First-principles data

RbK2H2F (space group I4/mmm, tetragonal) / SevenNet-l3i5 (machine-learned potential) / average volume per atom 23.4 A^3/atom
Cu2ZnSnS4 (space group I-42m, tetragonal) / r2SCAN+rVV10 / calculated band gap 0.34 eV
La4IrIn2 (space group C2/m, monoclinic) / r²SCAN / second-order elastic constant C46 -0.2 GPa
KZn2BO3Cl2 (space group R32, rhombohedral) / SevenNet-l3i5 (machine-learned potential) / lowest zone-centre optic mode frequency (negative when imaginary) 39.71 cm⁻¹
TiTaZn4 (space group P4/mmm, tetragonal), on the lattice of TiVZn4 / OFR2 / calculated band gap 0.00 eV
interface of GaSb with In0.75Al0.25As, (001) orientation, at the in-plane lattice constant of InAs / HSE06 + SOC / CBO (In0.75Al0.25As relative to GaSb) -0.594 eV / VBO (GaSb relative to In0.75Al0.25As) 0.657 eV / calculated bandgap of GaSb 0.610 eV / calculated bandgap of In0.75Al0.25As 0.674 eV
amorphous Sb27Ge22Sn15Te36 / r2SCAN+rVV10 (remark: a learned potential made the glass) / harmonic heat capacity at 500 K 0.219 kJ/(kg K) / harmonic heat capacity at 600 K 0.220 kJ/(kg K)
MnFe5(11-20) (space group P63mc, hexagonal) / r²SCAN / surface energy γ 1.92 J/m²
YS2 (space group C2/m, monoclinic) / r2SCAN shifted to the HSE06 gap / refractive index n (λ → ∞) 2.44 / high-frequency relative permittivity 5.96 / refractive index at a wavelength of 589 nm 2.58 / Δn(λ → ∞) 0.342 / Δn(589 nm) 0.416 / Abbe coefficient 14
HfF4 (space group P21/c, monoclinic) / r²SCAN / phonon cut-off frequency ν_max 664 cm⁻¹ / ⟨ωph⟩ 304 cm⁻¹ / Debye temp. (from avg. phonon frequency) 583 K / largest frequency gap in the phonon band structure 69 cm⁻¹ / vibrational zero-point energy 56.5 meV atom⁻¹ / specific heat at constant volume at 298 K 0.402 kJ/(kg K)
MgTe (space group Cmcm, orthorhombic) / r2SCAN+rVV10 / calculated Eg (direct) 3.01 eV / calculated electronic band gap Eg with SOC included 2.80 eV [expt.: MgTe (F-43m): band gap 3.67 eV (2 K); MgTe (phase not stated): band gap 3.6 eV]
LuTiO3 (space group Pnma, orthorhombic) / r2SCAN+U / ⟨μ_spin(Ti)⟩ including induced moments 1 Bohr magnetons